First-principles data

| Crystal | Space group | System | Method | Remark | ΔE_f [eV atom⁻¹] | experimental value |
|---|---|---|---|---|---|---|
| Ti₂AgAu | No. 99 | - | DFT-r2SCAN | - | -0.26 | - |
| IrGe | Pnma | - | DFT-PBEsol | - | -0.34 | formation enthalpy = -66.2 kJ/mol (by direct synthesis calorimetry) |
| YCu₂ScTe₄ | No. 10 | - | PBE0 | - | -1.06 | - |
| Ba5Pd2Au | I4/mcm | - | DFT-r2SCAN | - | -0.51 | - |
| ScMnSnN | No. 187 | - | DFT-PBEsol | - | -0.77 | - |
| Rh₃AgGa₂ | No. 10 | - | DFT (LDA) | doubtful: it includes the strain energy of another functional's geometry | -0.39 | - |
| MgSe₂ | No. 194 | - | r2SCAN+rVV10 | - | -0.87 | - |
| alpha-alumina | No. 167 | - | r2SCAN+rVV10 | - | -3.37 | formation enthalpy = -400 kcal/mol (alpha, 298 K) |
| Nb₄Mo₃Ru | No. 47 | - | OFR2 | - | -0.20 | - |
| Ir₀.₂₆₇Si₀.₇₃₃C | No. 216 | random-alloy phase | DFT-r2SCAN | - | 0.12 | - |
| La₂CuTiO₆ | No. 15 | - | DFT-HSE06 | - | -2.90 | - |
| YbAgMo₂O₈ | No. 82 | - | DFT-r2SCAN | - | -2.23 | - |
| L21 Ni₂NbSn | - | - | DFT-PBE | - | -0.20 | - |
| PbFCl-type lanthanum oxychloride | - | - | rVV10 | - | -3.41 | formation enthalpy = -243.8 kcal/mol, or -3.524 eV/atom (298 K) |
| Tl₃Mg₂SnCl₉ | No. 164 | - | r2SCAN+rVV10 | - | -1.59 | - |
| Cu₂SiS₄ | No. 121 | - | SOGGA | - | -0.35 | - |
| Ta2WTiC4 | Amm2 | - | DFT-r2SCAN | - | -0.27 | - |
| GaAlBi | No. 2 | - | DFT-r2SCAN | - | 0.14 | - |
| Mn₈Ru₃Pd | No. 123 | - | PET-OMat-S (machine-learned potential) | - | 0.07 | - |
| dipotassium disulfide (KS) | No. 194 | started as wurtzite | DFT-PBEsol | - | -0.19 | K2S2 (P-62m): formation enthalpy = -432.2 kJ/mol (298 K) |
| Cu₀.₂₅Zn₀.₇₅WO₄ | No. 13 | random-alloy phase | DFT-r2SCAN | - | -2.05 | - |
| W₂MoSi | No. 40 | - | DFT-r2SCAN | - | -0.15 | - |
| InSnCl₃ | No. 161 | - | r2SCAN+rVV10 | - | -1.11 | - |
| Ge₂MoS₇ | No. 3 | - | r2SCAN+rVV10 | - | -0.50 | - |